Simulation summary

rhombohedral Ba3Ir2O9 (space group R-3c); HSE06; theoretical least direct gap: 2.35 eV
orthorhombic caesium pertechnetate (CsTcO4) (space group Pnma); HSE06; theoretical least direct gap: 5.13 eV; theoretical band gap with spin-orbit coupling: 5.09 eV
tetragonal Ca2Be(SeO4)F4 (space group I-4m2); r²SCAN; theoretical least direct gap: 5.41 eV
Gd(SO4)F (space group Pnma); HSE06; theoretical least direct gap: 7.98 eV
monoclinic C4H10Cl2NOP (space group P21/c); HSE06; theoretical least direct gap: 5.94 eV; theoretical band gap with spin-orbit coupling: 5.93 eV
monoclinic ordered KMg2BiTe0.5Se0.5 (space group P21); HSE06; theoretical least direct gap: 1.82 eV
monoclinic C8H10N8O4Zn2 (space group C2/c); r2SCAN+rVV10; theoretical least direct gap: 4.45 eV
trigonal NiTcI6 (space group P-31m); HSE06; theoretical least direct gap: 1.60 eV
Ge3N4 (space group P-43m); r²SCAN; theoretical least direct gap: 2.21 eV
demicheleite-(Br) (bismuth thiobromide) (space group Pnma); HSE06; theoretical least direct gap: 2.72 eV; vs observed: BiSBr (Pnma): smallest direct gap 2.03 eV (film, photothermal deflection spectroscopy)
tetragonal Fr5CuO2Te (space group P4/mmm); r2SCAN+rVV10; theoretical least direct gap: 0.40 eV; theoretical band gap with spin-orbit coupling: 0.42 eV; theoretical least direct gap with spin-orbit coupling: 0.43 eV
rhombohedral LiCuF2 (space group R-3m); HSE06; theoretical least direct gap: 4.65 eV; theoretical band gap with spin-orbit coupling: 3.61 eV